With PET-MAD, harmonic (on a structure that the potential relaxed and DFT didn't), we obtain for Zn6Zr2Mg (P6/mmm) a lowest optical phonon at Γ (negative if imaginary) by a learned potential of 83 cm⁻¹, a highest phonon at Γ without the LO shift by a learned potential of 231 cm⁻¹, a lowest phonon among the waves that double the cell (negative if imaginary) by a learned potential of -57 cm⁻¹, a most imaginary phonon (negative, or 0 if there is none) by a learned potential of -57 cm⁻¹ and a top of the phonon spectrum by a learned potential of 271 cm⁻¹. Calculations on Al2Pt2Y (P4/nmm) with r²SCAN yield an energy of formation of -1.2 eV/atom. Calculations on Al2Ga2Pt3 (R-3m) with r²SCAN yield a net moment of 0.0 μB/atom. Calculations on AlGaP2 (P3m1) (under uniaxial strain of -1% in the [0001] direction) with PBEsol yield a shear modulus (Hill average) of 47.60 GPa, a Young's modulus (Hill average) of 121.0 GPa, an elastic constant C11 of 157.0 GPa, an elastic constant C12 of 59.22 GPa and an elastic constant C13 of 43.98 GPa. Calculations on Pt3Pd3Gd2 (Im-3m) with r²SCAN yield a density of 14.49 g/cm³, an energy above competing phases of 14 meV/atom, a cohesive energy of 5.60 eV/atom and a states at Fermi level of 0.62 per eV per atom. Calculations on Ta3HfC4 (P4/mmm) with revPBE yield a density of states within about 0.2 eV of the Fermi level of 0.307 states/eV per atom. With r2SCAN+rVV10, we obtain for matlockite-type CaHCl a density of 2.59 g/cm³, an energy above competing phases of -42 meV/atom and a cohesive energy of 3.76 eV/atom. Measurements on it find a density of 2.45 g/cm³ (PbClF type, 298 K). With PBEsol, we obtain for wurtzite ZnS (P63mc) (+2% biaxial strain in the (0001) plane) a bulk modulus of 70 GPa. In experiments on unstrained ZnS (P63mc), the bulk modulus is 76.4 GPa (single crystal). With r²SCAN, we obtain for Pb3Rb4P4S15 (P1) an energy of formation of -0.8 eV/atom. Calculations on Sc6WO12 (R-3) with r²SCAN yield a volume of 11 Å³/atom. Experiment gives it a volume of 11.66 Å³/atom (diffraction). Calculations on ZnGdCsTe3 (Cmcm) with r²SCAN yield an energy of formation of -1.3 eV/atom. With r2SCAN with independent particles and HSE06's gap, where absorption reaches 1 per μm, we obtain for GeS2 (P42/nmc) (gap: HSE06, wavelength: 589, thickness: 500) (remark: by direct transitions alone, 0.39 eV above the indirect gap) a photon energy at which absorption reaches 1 per μm of 2.64 eV.